First-principles data

formula & symmetry & system & method & remark & result & observed \\
\hline
Mg$_3$SeS$_2$ & #9 & 300 K & r2SCAN meta-GGA & - & lattice thermal conductivity along the a axis 14 W m-1 K-1; κ$_{lat}$ (b axis) 12 W m-1 K-1; κ$_{ph}$ ∥ c 14 W m-1 K-1 & - \\
Ba$_7$Ga$_4$Sb$_9$ & #59 & - & r2SCAN+rVV10 & - & average partial charge on barium by Bader partitioning 1.32 e; average partial charge on gallium by Bader partitioning 0.19 e; average partial charge on antimony by Bader partitioning -1.11 e & - \\
HfPdAgCd & #216 & - & DFT (PBEsol) & - & lowest zone-center optical phonon frequency (negative if imaginary) 103.4 1/cm & - \\
Y$_3$Cu$_4$Ge$_2$ & #189 & - & r2SCAN meta-GGA & metallic, and in good metals electrons carry most of the heat & bulk modulus divided by modulus of rigidity 1.94; v$_l$ 4.90 km s⁻¹; v$_t$ 2.71 km s⁻¹; average sound velocity 3.02 km s⁻¹; Debye temperature 341 K; minimum lattice thermal conductivity κ$_{min}$ 0.83 W m-1 K-1 & - \\
KAuTe & P63/mmc & holes & r2SCAN with spin–orbit coupling & The undoped crystal's own electrons and holes change the coefficient by 10 μV/K or more up to 10²⁰ per cm³ at 300 K, up to 10²⁰ at 600 K and up to 10²⁰ at 900 K, and the second set's often at heavier doping and lower temperature too. Those values, of which some even have their sign reversed, hang on the overlap, and on giving electrons and holes the same relaxation time. r2SCAN can close a real gap & Seebeck coefficient α for a doping density of 1e+18/cm³ at room temperature -49 uV/K; Seebeck coefficient α for a doping density of 1e+19/cm³ at room temperature -33 uV/K; Seebeck coefficient α for a doping density of 1e+20/cm³ at room temperature 67 uV/K; Seebeck coefficient α for a doping density of 1e+21/cm³ at room temperature 29 uV/K & - \\
La$_2$NiPt$_3$Sn$_4$ & #115 & - & r2SCAN meta-GGA & - & spectral extent of optical hyperbolicity 0.00 eV; ⟨ε$_2$^inter⟩ (800–2500 nm) 28 & - \\
Rb2GeSi3O9 & P63/m & at 600 K & r2SCAN meta-GGA & - & median mean free path of heat carriers 11 nm; median heat-carrier speed 3.1 km s⁻¹; median relaxation time τ of the heat carriers 4.3 ps & - \\
Ba$_2$Mg$_3$Ag & #166 & - & r2SCAN meta-GGA & metallic, and in good metals electrons carry most of the heat & bulk modulus divided by modulus of rigidity 2.47; v$_l$ 3.12 km s⁻¹; v$_t$ 1.60 km s⁻¹; average sound velocity 1.79 km s⁻¹; Debye temperature 168 K; minimum lattice thermal conductivity κ$_{min}$ 0.35 W m-1 K-1 & - \\
Mg$_5$PdAg$_4$ & #123 & - & r2SCAN meta-GGA & - & bare intraband plasma frequency ħω_p 7.94 eV; lowest unscreened intraband plasma energy over electric-field directions 7.62 eV; lowest plasmon energy ħω_pl 7.94 eV; plasmonic quality factor −ε$_1$/ε$_2$ at 633 nm 1.2; solar absorptance of an opaque sample 17 %; visible light transmission (VLT) through a 10 nm film 30 % & - \\
FeB-type ThSi & - & - & revPBE & - & unit-cell edge length a 8.007 Å; b 4.145 Å; c 5.919 Å & a = 7.88, b = 4.15, c = 5.89 Å (diffraction, on the paper's own axes) \\
ordered In$_{0.6}$Ga$_{0.4}$N & #44 & O incorporated on the N sublattice (site 3 of 3), 1 in every 15 substituted & r2SCAN meta-GGA & - & unit-cell edge length a 3.376 Å; b 16.99 Å; c 4.840 Å; average bond length at the dopant site (4 nearest neighbors) 2.161 Å; per-atom volume change ΔV/V$_0$ 0.757 % & - \\
NbFeNiGa(100) slab & #119 & 5.8 Å thick layer & DFT (PBEsol) & - & work function 4.30 eV & - \\
Y$_3$NbPt$_{12}$ & #123 & - & r2SCAN meta-GGA & - & 4d-projected local density of states at the Fermi level per eV per yttrium atom 0.13; 4d-projected local density of states at the Fermi level per eV per niobium atom 0.21; 5d-projected local density of states at the Fermi level per eV per platinum atom 0.46 & - \\
FrCr$_5$Te$_8$ & #12 & - & r2SCAN+rVV10 & - & ω$_p$ 0.97 eV; rms electron group velocity at E$_F$ 2.14 ×10⁵ m/s; electrical resistivity times electron MFP 121 ×10⁻¹⁶ Ω m²; ω$_p$,min 0.68 eV; ħω_p (max) 1.12 eV; electrical resistivity times electron mean free path (ρ·λ) for transport along the best axis 92.4 ×10⁻¹⁶ Ω m² & - \\
C$_{16}$H$_{22}$La$_2$O$_{14}$P$_4$ & #2 & - & r2SCAN+rVV10 & - & energy above the hull (EAH) 94 meV atom⁻¹; cohesive energy E$_c$ 5.13 eV atom⁻¹; theoretical density 2.39 g/cm3 & - \\
CsNaTiO3 & Cmcm & - & r2SCAN meta-GGA & - & r2SCAN-calculated ε$_{inf}$ 3.42 & - \\